We ran DFT (r2SCAN) on CsBa2O6At (No. 148) and found that its ΔEf is -1.8 eV per atom.

When K2Co(SeO4)2·2H2O (No. 2) is calculated with r2SCAN+U, the ratio of bulk to shear moduli (K/G) is 1.94, the longitudinal speed of sound is 4.24 km s⁻¹, the vt is 2.34 km s⁻¹, the average speed of sound is 2.61 km s⁻¹, the T_Debye is 334 K and the minimal lattice thermal conductivity (k_min) is 0.92 W/m-K.

We ran DFT (r2SCAN) on Ti3SnC (No. 63) and found that its unscreened Drude plasma frequency ħω_p is 3.28 eV, its unscreened plasma energy (minimum over polarisation directions) is 2.11 eV, its lowest-energy plasmon is 17.09 eV, its solar absorptance αs (opaque) is 49 %, its daylight transmittance of a 10 nm film is 27 % and its hyperbolic window width is 0.00 eV.

We ran DFT (r2SCAN) on the tetragonal Fe2B(101) surface (No. 140) (terminated by Fe over B) and found that its work function φ is 4.1 eV. When Fe2B (I4/mcm) is measured, the work function is 3.3 eV.

When Ca3Rh4In4 (No. 217) is calculated with DFT (r2SCAN), the average volume of calcium atoms by Bader partitioning is 16.2 Å³, the average volume of rhodium atoms by Bader partitioning is 23.5 Å³ and the average volume of indium atoms by Bader partitioning is 28.5 Å³.

When TiMn12 (No. 115) is calculated with DFT (r2SCAN), the nearest-neighbour spacing d(Mn–Mn) is 2.47 Å and the shortest Ti–Mn bond length is 2.91 Å.

When YbRuB4 (No. 55) is calculated with DFT (r2SCAN), the B0 is 222 GPa.

When Ba2WMoO8 (No. 82) is calculated with DFT (r2SCAN), the convex hull distance ΔE_hull is 0.0 meV/atom, the energy of cohesion is 6.18 eV per atom, the ρ_calc is 5.62 g/cm3 and the ΔEf with SOC is -2.814 eV per atom.

When C6H6CuIN2O (No. 14) is calculated with DFT (r2SCAN), the r²SCAN energy gap without spin-orbit interaction is 0.75 eV.

We ran DFT (r2SCAN) on Rb3OsH7 (No. 136) and found that its convex hull distance ΔE_hull is 0.0 meV/atom, its energy of cohesion is 2.76 eV per atom, its ρ_calc is 3.97 g/cm3 and its ΔEf with SOC is -0.330 eV per atom.

We ran DFT (r2SCAN) on PdAu2 (No. 12) and found that its shortest Pd–Au bond length is 2.82 Å and its nearest-neighbour spacing d(Au–Au) is 2.84 Å.

When Sr2CuGe (No. 11) is calculated with DFT (r2SCAN) (remark: metallic, and in good metals electrons carry most of the heat), the ratio of bulk to shear moduli (K/G) is 1.55, the longitudinal speed of sound is 3.54 km s⁻¹, the vt is 2.08 km s⁻¹, the average speed of sound is 2.31 km s⁻¹, the T_Debye is 223 K and the minimal lattice thermal conductivity (k_min) is 0.45 W/m-K.

When the rhombohedral perovskite LaAlO3(10-14) surface (terminated by O over LaAlO) is calculated with DFT (r2SCAN), the surface energy is 1.6 J m⁻².

We ran DFT (r2SCAN) on Al4CO4 (No. 82) and found that its ΔEf is -2.4 eV per atom. Measurements on Al4CO4 (Cmc21) find a formation enthalpy of -2303 kJ/mol, or -2.652 eV/atom (powder, 298.15 K, vapour pressure measurements).

When MgTe (P42/mnm) (at 300 K) is calculated with r2SCAN+rVV10, the phonon frequency below which 50% of the heat is carried is 37 cm-1 and the phonon frequency below which 90% of the heat is carried is 80 cm-1.

We ran DFT (r2SCAN) on LaAuIn (No. 189) and found that its B0 is 78 GPa.

We ran r2SCAN+rVV10 shifted to the HSE06 gap on C13H8Br2ClNO (No. 2) and found that its calculated energy difference ΔE (absorption onset minus band gap) is 0.06 eV, its lowest photon energy with direct absorption coefficient α_dir ≥ 10 μm⁻¹ is 2.97 eV, its optical absorption coefficient for vertical transitions at a wavelength of 589 nm is 0.00 per μm and its limiting efficiency of a 0.5-micrometre-thick solar cell based on the direct absorption spectrum is 4.9 %.

When BaCaPd2As2 (No. 164) is calculated with DFT (r2SCAN), the volume is 24 Å³ per atom.

When Bi12CoO20 (I23) is calculated with hybrid DFT (HSE06), the optical dielectric constant is 5.73, the refractive index is 2.39, the birefringence Δn is 0.000, the sub-gap reflectivity R is 0.169 and the optical polarizability is 77.3 Å³ per formula unit.

When LaZnF5 (No. 15) is calculated with DFT (r2SCAN) (remark: without LO-TO splitting), the highest Γ-point phonon frequency is 512 cm-1.

When V_Nb^{×} in NbRhAu (No. 107) (27-atom host supercell, chemical potentials taken from the elemental phases) is calculated with DFT (r2SCAN), the E_form is 2.2 eV.

When delta-WN is calculated with DFT (r2SCAN), the ΔEf is -0.2 eV per atom. When WN (P-6m2) is measured, the formation enthalpy is -24.5 kJ/mol (δ, WC-type, 298 K).

We ran DFT (r2SCAN) on Zr4MnBi2 (No. 140) and found that its 6p orbital population per Bi atom (occupied states) is 3.7 and its barycentre of the filled part of the Bi 6p band referenced to the Fermi energy is -2.66 eV.

We ran DFT-LDA on L21 MnCo2Ge (+3% biaxial strain parallel to (001), zero out-of-plane strain) and found that its average DOS within approximately ±0.2 eV of the Fermi level is 0.353 states/eV per atom, its Fermi-surface average of vF is 4.655 10⁵ m/s, its spin polarization near EF is 84.40 %, its maximum spin magnetic moment on a single atom is 2.985 Bohr magnetons, its magnetocrystalline anisotropy energy (positive for an easy axis) is -0.014 meV/atom and its magnetocrystalline anisotropy energy density (positive for an easy axis) is -0.188 MJ/m³. As measured, unstrained MnCo2Ge (L21, Fm-3m) has an ordered moment of 3.6 μB (for Mn).

We ran PBEsol+SOC on Ag2CoSiTe4 (No. 82) (remark: not the ground state) and found that its net spin moment is 0.4 μ_B/atom.

We ran DFT (PBEsol) on FePd6Sb (No. 123) and found that its volume is 15 Å³ per atom.

When ScCu5Au6 (No. 65) is calculated with DFT (r2SCAN), the average volume of scandium atoms by Bader partitioning is 9.7 Å³, the average volume of copper atoms by Bader partitioning is 11.6 Å³ and the average volume of gold atoms by Bader partitioning is 19.3 Å³.

We ran r2SCAN+U on K3AgCo2F9 (No. 12) and found that its volume is 14 Å³ per atom.

We ran r2SCAN + SOC on electrons in La6WO12 (R-3) (remark: The electrons are so heavy that they may hop rather than move in bands, which the calculation assumes) and found that its Seebeck coefficient at 900 K and a carrier concentration of 1e+18 cm⁻³ is -785 μV K⁻¹, its Seebeck coefficient at 900 K and a carrier concentration of 1e+19 cm⁻³ is -586 μV K⁻¹, its Seebeck coefficient at 900 K and a carrier concentration of 1e+20 cm⁻³ is -387 μV K⁻¹ and its Seebeck coefficient at 900 K and a carrier concentration of 1e+21 cm⁻³ is -182 μV K⁻¹.

We ran r2SCAN+rVV10 on the PaB4(201) surface (No. 127) and found that its surface energy is 2.5 J m⁻².

When SrSm2Al2O7 (No. 139) is calculated with r2SCAN shifted to the HSE06 gap (remark: 4f levels left out), the lowest photon energy with direct absorption coefficient α_dir ≥ 1 μm⁻¹ is 6.30 eV, the calculated energy difference ΔE (absorption onset minus band gap) is 1.24 eV, the lowest photon energy with direct absorption coefficient α_dir ≥ 10 μm⁻¹ is 7.03 eV, the optical absorption coefficient for vertical transitions at a wavelength of 589 nm is 0.00 per μm and the limiting efficiency of a 0.5-micrometre-thick solar cell based on the direct absorption spectrum is 0.0 %.

We ran hybrid DFT (HSE06) on Ca3SiO4I2 (No. 2) and found that its calculated energy band gap is 4.8 eV.